Calculations on ordered SnTe₀.₇₅S₀.₂₅ in Pmn2₁, orthorhombic with HSE06 hybrid DFT yield a theoretical min. direct gap of 0.29 eV, a theoretical band gap with SOC of 0.19 eV and a theoretical direct band gap with SOC of 0.19 eV.
Calculations on NaTmGeO4 in Pnma with r2SCAN meta-GGA (remark: 4f levels left out) yield a theoretical min. direct gap of 4.56 eV.
With HSE06 hybrid DFT, we obtain for TbSeI in Pmmn (remark: 4f levels left out) a theoretical min. direct gap of 3.00 eV, a theoretical band gap with SOC of 2.79 eV and a theoretical direct band gap with SOC of 2.79 eV.
Calculations on lecontite (NH₄NaSO₄·2H₂O) with HSE06 hybrid DFT yield a theoretical min. direct gap of 7.07 eV and a theoretical band gap with SOC of 7.03 eV.
With HSE06 hybrid DFT, we obtain for AmBaO₃ in Imma, orthorhombic a theoretical min. direct gap of 2.23 eV.
With HSE06 hybrid DFT, we obtain for PdLiRb₂F₆ in I4/mmm, tetragonal a theoretical min. direct gap of 2.85 eV.
Measurements on CuInSe1.5S0.5 (alloy, I-42d) find a band gap of 1.1 eV (film, 295 K, optical transmission). With HSE06 hybrid DFT, we obtain for In₂Cu₂Se₃S in C2, monoclinic a theoretical min. direct gap of 0.88 eV and a theoretical band gap with SOC of 0.82 eV.
With HSE06 hybrid DFT, we obtain for K₃ZnNO₃Cl₄ in Pnma, orthorhombic a theoretical min. direct gap of 5.49 eV and a theoretical band gap with SOC of 5.49 eV.
With HSE06 hybrid DFT, we obtain for Ca2YAgTe4 in P2/m a theoretical min. direct gap of 1.51 eV, a theoretical band gap with SOC of 1.04 eV and a theoretical direct band gap with SOC of 1.21 eV.
With HSE06 hybrid DFT, we obtain for Sc(NO₃)₂(OH)·3H₂O in P1̄, triclinic a theoretical min. direct gap of 5.65 eV and a theoretical band gap with SOC of 5.60 eV.
In experiments on InAgO2 (R-3m), the smallest direct gap is 3.0 eV (3-layer polytype, powder, diffuse reflectance). With DD-RSH-CAM with spin-orbit coupling, we obtain for delafossite InAgO₂ in R3̄m, rhombohedral (on the r2SCAN structure) a theoretical min. direct gap of 3.31 eV.
With r2SCAN meta-GGA, we obtain for AmLaRa₂O₆ in I4/m, tetragonal a theoretical min. direct gap of 1.70 eV and a theoretical band gap with SOC of 1.40 eV.